r2SCAN+U predicts that orthorhombic potassium iron fluoride KFeF4 (space group Cmcm) has an E_hull of 0.0 meV per atom and a calculated density of 3.10 g/cm^3.
r2SCAN+rVV10 predicts that a monoclinic ReOF4(001) slab (space group C2/c) (terminated by O over F and ReF2) has a surface formation energy of 0.13 J m-2.
r2SCAN+rVV10 predicts that cubic intermetallic La3YBi3 (space group P213) has a La-projected spin moment magnitude from a calculation with spin-orbit coupling of 0.30 μ_B, an Y-projected spin moment magnitude from a calculation with spin-orbit coupling of 0.33 μ_B and a net spin magnetisation including spin-orbit coupling of 2.71 μB per formula unit.
SevenNet-0 (machine-learned potential) predicts that cubic niobium oxide NbO (space group Pm-3m) has a cell volume per atom of 12.9 Å3/atom. When it is measured, the volume is 12.44 Å³/atom (diffraction).
r2SCAN with hybrid band edges predicts that a-Al0.8Er0.2O1.5 on 1L WSe2 (remark: a learned potential made the glass; this method failed its lab check; 4f levels left out) has a conduction band discontinuity (insulator relative to the semiconductor) of 1.662 eV and a valence band discontinuity (hole barrier) of 3.405 eV.
r2SCAN+rVV10 gives BaErAgSe3 (space group Cmcm) a mean Bader basin volume V_Bader of Ag of 19.8 Å³, a mean Bader basin volume V_Bader of Ba of 26.6 Å³, a mean Bader basin volume V_Bader of Er of 15.6 Å³ and a mean Bader basin volume V_Bader of Se of 31.8 Å³.
r2SCAN with HSE06 band edges predicts that Er on Zr's site in Cs2ZrF6 (space group P-3m1) (in the growth that favours it most) (remark: further charges may be stable) has a formation energy in the 0 charge state with the Fermi level at the valence band maximum of 0.47 eV and a formation energy in the -1 charge state with the Fermi level at the valence band maximum of 3.87 eV.
DFT (LDA) gives Ni2Co5Cu (space group Cmmm) a wavenumber of the lowest-lying optical phonon at the Brillouin zone centre (negative if imaginary) of 123.4 cm-1.
r2SCAN with HSE06 band edges predicts that N incorporated on the O sublattice (NO) in monoclinic magnesium zinc oxide Mg3ZnO4 (space group Cm) (Wyckoff 2a (0.3, 0, 0.3), at the chemical potential limit that most favors the defect) has a formation energy for E_F in the middle of the band gap of 2.92 eV.
r2SCANh gives pyrochlore Lu2Sn2O7 a theoretical minimum vertical gap between the valence and conduction bands of 4.38 eV, a calculated density of 8.56 g/cm^3 and an energy relative to competing phases of -22 meV per atom.
DFT-r2SCAN predicts that cubic GaV4S8 has a slope of ln(magnetic moment) vs. ln(volume) of 0.31 and a bulk modulus B of 81.3 GPa. Experiment gives it a bulk modulus of 116.3 GPa (single crystal, 295 K, single-crystal synchrotron X-ray diffraction in a diamond anvil cell).
r2SCAN with HSE06 band edges gives an O vacancy (VO) in cubic Ba4Sb6O19 (space group I23) (Wyckoff 2a (0, 0, 0), at the chemical potential limit that most favors the defect) (remark: further charges may be stable) a formation energy for E_F in the middle of the band gap of -0.37 eV.
DFT-HSE06 gives orthorhombic zinc sulfide ZnS (space group Cmcm) a theoretical band gap of 1.25 eV. As measured, ZnS (β (cubic)) has a band gap of 3.6 eV (direct).
DFT-r2SCAN predicts that monoclinic lithium rhodium sulfide LiRhS4 (space group P21/c) (at 600 kelvin) has a 50% thermal conductivity accumulation frequency of 88 cm-1 and a 90% thermal conductivity accumulation frequency of 174 cm-1.
BEEF-vdW gives CsRb3AuBr3 (space group Amm2) (remark: doubtful) a direction-averaged hole mass m_h (harmonic mean) of 4.906 m_e.
r2SCAN+rVV10 predicts that the cubic Pd (111)/tetragonal MgSb2O6 (100) interface, coincidence cell 2 (remark: this method failed a lab check: work of separation) has a W_sep of 1.38 J m-2.
r2SCAN+U gives cubic copper cobalt oxide Cu2CoO4 (space group Fd-3m) a cell volume per atom of 10.1 Å3/atom.
DFT-r2SCAN gives tetragonal gallium phosphide GaP (space group P42/mnm) a mean force-constant self-term for Ga of 167 N/m and a mean force-constant self-term for P of 196 N/m.
r2SCAN+rVV10 with HSE06 band edges gives Pm-3n Nb3Ge(100) on P63mc BeO(10-10) (remark: this method failed a lab check: a barrier's change between two metals on one substrate) an n-type Schottky barrier height of 4.84 eV and a p-type Schottky barrier height of 4.76 eV.
DFT-HSE06 gives weberite Mn2Sb2O7 a theoretical band gap of 1.86 eV.
DFT-r2SCAN predicts that CsReO4 (space group Pnma) has a m_e* (DOS) of 5.9 m_e, a conduction band effective density of states N_c at room temperature of 3.6e+20 cm⁻³, a ΔE to next CB of 0.00 eV, a hole mass of 19 m_e, a density-of-states mass m_d* for holes of 21 m_e and a N_V (300 K) of 2.4e+21 cm⁻³.
DFT-r2SCAN predicts that La2YRh4Ge3 (space group P-4m2) has a DOS(E_F) of 0.49 per eV per atom.
DFT-r2SCAN gives a hexagonal magnesium rhenium hydride Mg3ReH7(21-30) slab (space group P63/mmc) (terminated by half a plane of H over 2 H (out of Mg2H3), Mg2H (out of Mg2H3), half a plane of H and Mg2Re2) a surface formation energy of 0.58 J m-2.
DFT-HSE06 predicts that tetragonal calcium nickel fluoride Ca2NiF6 (space group P42/mnm) has a theoretical band gap of 6.54 eV.
DFT-r2SCAN predicts that Ta on an a-SiO2 substrate (remark: a learned potential made the glass) has a Φ_m,eff of 4.03 eV, a separated-electrode WF of 3.79 eV and a work per unit area to separate the interface without relaxation of 2.97 J m-2.
optB86b-vdW predicts that spherocobaltite (CoCO3) has a stiffness matrix element C33 of 156 GPa, a stiffness matrix element C44 of 51.9 GPa and a stiffness matrix element C66 of 66.9 GPa.
r2SCAN+U+rVV10 gives triclinic sodium copper chloride NaCuCl3 (space group P-1) an E_hull of 36 meV per atom and a calculated density of 2.87 g/cm^3.
r2SCAN+rVV10 predicts that monoclinic Pa2N3Cl (space group C2/m) has a VB1–VB2 splitting of 0.00 eV.
r2SCAN shifted to the HSE06 gap predicts that tetragonal K2NaBrF2 (space group P4/mmm) has a n_o(589 nm) of 1.54 and a refractive index at 589 nm for light polarized along c of 1.55.
r2SCAN+rVV10 gives rhombohedral rubidium thallium gallium bromide RbTlGa2Br8 (space group R-3) a first-neighbor distance r(Ga–Br) of 2.33 angstrom, a first-neighbor distance r(Tl–Br) of 3.33 angstrom and a first-neighbor distance r(Rb–Br) of 3.62 angstrom.
DFT-HSE06 predicts that monoclinic HgCr(SeO4)2 (space group C2/m) has a theoretical band gap of 1.16 eV.
r2SCAN+rVV10 with HSE06 band edges gives Fe incorporated on the Zn sublattice (FeZn) in trigonal cadmium zinc telluride CdZnTe2 (space group P3m1) a zero-phonon line (ZPL) for hole capture at q = -1 of 1.42 eV, a Franck-Condon shift d_FC for capture of a hole by a center of charge -1 of 0.15 eV, a mean phonon energy ħω for hole capture at q = -1 of 14 meV, a lower bound on the Huang–Rhys factor S for hole capture in charge state -1 of 10.5, a classical activation energy for non-radiative capture of a hole by the defect with charge -1 of 2.70 eV and a luminescence peak if a centre of charge -1 captures a hole radiatively of 1.27 eV.